Simulation summary

Task: estimate the LDA result for Hg3SSe2 (space group I-4m2).
Answer: K<sub>0</sub> 60 GPa

Task: estimate the r2SCAN with HSE06 band edges result for interstitial N in Li3BN2 (space group P21/c).
Answer: N<sub>unpaired</sub> (q = 0) 1, N<sub>unpaired</sub> (q = -1) 0.00, N<sub>unpaired</sub> (q = -2) 1 and N<sub>unpaired</sub> (q = -3) 0.00

Q: What does optB88-vdW give for Nb<sub>2</sub>Si<sub>3</sub>V<sub>2</sub> (space group C2/m) (remark: doubtful: it includes the strain energy of another functional's geometry)?
A: The E<sub>f</sub> is -0.3 eV per atom.

Q: What does r2SCAN give for Li<sub>2</sub>NpO<sub>3</sub> (space group Cmmm)?
A: The E<sub>f</sub> is -2.8 eV per atom.

Task: estimate the r2SCAN result for Ba<sub>2</sub>O<sub>6</sub>SbTb (space group Fm-3m).
Answer: B/G ratio 1.69, longitudinal sound velocity 6.03 km/s, transverse elastic wave velocity v<sub>t</sub> 3.46 km/s, average sound velocity 3.85 km/s, Debye temperature (Θ<sub>D</sub>) 463 K and minimum lattice thermal conductivity κ<sub>min</sub> 1.2 W/mK

Task: estimate the r2SCAN result for SrMg2RhGa (space group P4/mmm).
Answer: PDOS(E<sub>F</sub>) of strontium 4d orbitals per eV per atom of Sr 0.88, PDOS(E<sub>F</sub>) of rhodium 4d orbitals per eV per atom of Rh 0.43, PDOS(E<sub>F</sub>) of gallium 4s orbitals per eV per atom of Ga 0.013 and PDOS(E<sub>F</sub>) of gallium 4p orbitals per eV per atom of Ga 0.49

Task: estimate the r2SCAN result for Cu<sub>3</sub>Ge<sub>4</sub>La<sub>2</sub>Zn (space group P-4m2).
Answer: density of states at the Fermi level 0.28 per eV per atom

Task: estimate the r2SCAN result for Mg<sub>3</sub>N<sub>4</sub>Ti<sub>5</sub> (space group P6<sub>3</sub>/mmc).
Answer: K<sub>0</sub> 125 GPa

Q: What does r2SCAN+rVV10 with HSE06 band edges give for a S interstitial in delta-GeS<sub>2</sub> (remark: further charges may be stable)?
A: The zero-phonon line for electron capture in charge state +1 is 2.77 eV, the Franck-Condon shift d<sub>FC</sub> for capture of an electron by a center of charge +1 is 0.22 eV, the mean phonon energy E<sub>ph</sub> for capture of an electron by the +1 charge state is 39 meV, the S (Huang–Rhys, lower bound) for e⁻ capture at q = +1 is 5.7, the classical activation energy for non-radiative electron capture by a centre of charge +1 is 7.43 eV and the emission peak energy for radiative electron capture in charge state +1 is 2.55 eV.

Task: estimate the r2SCAN+D4 result for C<sub>4</sub>CuGaN<sub>4</sub> (space group P-43m).
Answer: ρ<sub>calc</sub> 2.15 g/cm3 and decomposition energy (negative if stable) 406 meV atom⁻¹

Q: What does r2SCAN give for Ti4Mo3Ni (space group Pmmm)?
A: The imaginary part of the interband dielectric function at 3 eV is 19 and the imaginary part of the interband dielectric function at 5 eV is 12.

Q: What does r2SCAN+rVV10 shifted to the HSE06 gap give for HgPuH2Cl8 (space group P-1)?
A: The theoretical energy difference ΔE (absorption onset minus band gap) is 0.42 eV, the E<sub>onset</sub> (direct absorption, α = 10/μm) is 4.60 eV, the 589 nm absorption coefficient due to k-conserving transitions is 0.00 per μm and the limiting efficiency of a 0.5-micrometre-thick solar cell based on the direct absorption spectrum is 6.6 %.

Q: What does the RPA on formation and cohesion (on r2SCAN's orbitals) give for rock salt SY?
A: The cohesive energy E<sub>coh</sub> from ACFDT-RPA is 5.76 eV per atom and the E<sub>f</sub> (RPA) is -2.25 eV per atom.

Task: estimate the r2SCAN+rVV10 result for Bi(HSeO3)(SeO3) (space group Cmc21).
Answer: average volume per atom 16 Å³ per atom

Q: What does r2SCAN+rVV10 give for ordered Ba<sub>0.25</sub>Ca<sub>0.75</sub>Te (space group P6<sub>3</sub>/mmc) (600 K)?
A: The cubic-to-harmonic force ratio in percent at classical thermal displacements is 29, the percentage of the inverse lifetime of heat-carrying phonons due to four-phonon collisions is 14 and the tunnelling contribution as a percentage of thermal conductivity is 14.

Q: What does r2SCAN-L give for Cu<sub>5</sub>Ge (space group R32)?
A: The E<sub>f</sub> is 0.0 eV per atom.

Task: estimate the r2SCAN+rVV10 result for cubic BaNbO<sub>3</sub> (100) on top of rock-salt MgO (100) (remark: this method failed a lab check: work of separation).
Answer: work of separation W<sub>sep</sub> 2.28 J/m2

Task: estimate the HSE06+D3(BJ) result for ordered Hf<sub>0.25</sub>Zr<sub>0.75</sub>Se<sub>1.5</sub>Te<sub>0.5</sub> (space group P3m1) (under biaxial strain of -1.5% in the (0001) plane).
Answer: average volume per atom 24 Å³ per atom

Task: estimate the r2SCAN result for Ti2CS (space group P63/mmc) (remark: metallic, and in good metals electrons carry most of the heat).
Answer: B/G ratio 1.34, longitudinal sound velocity 8.99 km/s, transverse elastic wave velocity v<sub>t</sub> 5.50 km/s, average sound velocity 6.07 km/s, Debye temperature (Θ<sub>D</sub>) 780 K and minimum lattice thermal conductivity κ<sub>min</sub> 2.1 W/mK
Experimentally, it has a longitudinal speed of sound of 8200 m/s (polycrystal), a transverse speed of sound of 5248 m/s (polycrystal) and a Debye temperature of 765 K (hexagonal 211 MAX phase, ceramic, calorimetric, specific heat).

Q: What does r2SCAN give for Co<sub>2</sub>Si<sub>3</sub> (space group P6<sub>3</sub>/mmc) (spin-paired calculation)?
A: The average volume per atom is 13 Å³ per atom.

Task: estimate the r2SCAN result for AlAu<sub>2</sub>Nb<sub>2</sub> (space group Cmmm).
Answer: real part of the dielectric function at 633 nm 4.7 and dielectric loss factor ε″ at 633 nm wavelength 21

Task: estimate the optB86b-vdW result for Ta4Rh3 (space group P6/mmm).
Answer: density of states within about 0.2 eV of the Fermi energy 0.765 states/eV per atom

Task: estimate the PBEsol result for CuLaS<sub>3</sub>Sr (space group Cmcm) (uniaxially strained by +1.6% along [010]).
Answer: theoretical lowest direct band-gap energy E<sub>dir</sub> 1.502 eV
As measured, unstrained CuLaS3Sr (alloy, Pnma) has a band gap of 1.86 eV (diffuse reflectance).

Q: What does HSE06 give for GeLi<sub>2</sub>S<sub>4</sub>Yb (space group I-42m)?
A: The theoretical smallest direct gap is 2.03 eV.